Computed values

Formula; Symmetry; Case; Method; Result; expt.
sodium lutetium molybdenum oxide (Na5LuMo4O16); I4_1/a, no. 88; -; DFT-HSE06; calculated minimum direct band gap 5.29 eV; -
K2Li(BF4)3; P-3c1, no. 165; -; r2SCAN, of the electrons alone, at long wavelengths; "birefringence δ 0.007; refractive index 1.324"; -
cobalt zinc carbide (Co12Zn4C3); P4/mmm, no. 123; -; DFT-r2SCAN; "largest site-resolved magnetic moment 2.12 μB; magnetisation μ_0M 0.38 T; absolute DOS spin polarization at E_F 67 %; magnetic energy difference ΔE = E_other − E_FM (lowest-energy other order) -18 meV per magnetic atom"; -
Li-La-Al compound Li2LaAl; Fm-3m, no. 225; neutral Li vacancy defect (Vac_Li), 32-atom supercell; DFT-r2SCAN; mean density of states in a window of roughly ±0.4 eV centred on E_F 0.433 states/eV per atom; -
BeSO4; I-4; -1.2% biaxial strain in the (001) plane; PET-MAD-S 1.6 (machine-learned potential); "energy difference ΔE with respect to the unstrained lattice 0.516 meV/atom; average in-plane normal stress (+ tensile, − compressive) -0.599 GPa"; -
Co-Ga compound CoGa3; Cmcm, no. 63; -; DFT-r2SCAN; mean atomic volume 14.2 Å3/atom; CoGa3 (P42/mnm): volume 15.33 Å³/atom (diffraction)
CrB-type NbB; Cmcm, no. 63; uniaxial strain ε = -1% along [010]; DFT-PBE; "mean density of states in a window of roughly ±0.2 eV centred on E_F 0.230 states/eV per atom; mean Fermi speed 5.881 10⁵ m/s"; -
molybdenum nickel aluminum boride (Mo4Ni3Al5B4); Pmmm, no. 47; -; DFT-r2SCAN; incompressibility 215 GPa; -
lithium cobalt iron oxide (Li2CoFe3O6); C2/m, no. 12; transition: Curie; r2SCAN+U fit to orders, mean field; MFA Curie temperature from a fit to different magnetic orderings 314 K; -
Ir; -; pressure: 5 GPa; DFT-PBE; "mean density of states in a window of roughly ±0.2 eV centred on E_F 0.937 states/eV per atom; mean Fermi speed 7.730 10⁵ m/s; polarization-averaged intraband plasma energy 10.51 eV; ρ_0λ averaged over transport directions 3.716 10⁻¹⁶ Ω m²"; Ir (Fm-3m): product of resistivity and mean free path 3.8 10⁻¹⁶ Ω m² (film, 295 K, by Fuchs' model, Fuchs-Sondheimer fit of resistivity against thickness)
Sr-Mg-Sn compound SrMg4Sn4; P4/mmm, no. 123; -; DFT-r2SCAN; "mass per unit volume 4.66 g/cm^3; ΔE vs. competing phases 71 meV/atom; E_coh 2.71 eV atom⁻¹; DOS at the Fermi level 0.32 per eV per atom"; -
Ho5Tl3; I4/mcm; -; DFT-PBE; "mass per unit volume 10.59 g/cm^3; ΔE vs. competing phases 10 meV/atom; DOS at the Fermi level 0.82 per eV per atom"; -